{"compound": "Pt2SSe", "space_group": "P-4m2", "method": "PBEsol", "formation energy from the elements [eV per atom]": -0.34}
{"compound": "beta-Cu2V2O7", "space_group": "C2/c", "method": "r2SCAN+U", "largest atom-resolved magnetic moment [Bohr magnetons]": 0.72, "saturation magnetic polarisation Js [T]": 0.00, "energy gain of the FM state over the most stable alternative spin configuration [meV per magnetic atom]": -8, "measured": "Cu2V2O7 (Fdd2): ordered moment 0.93 μB (for Cu, neutron diffraction)"}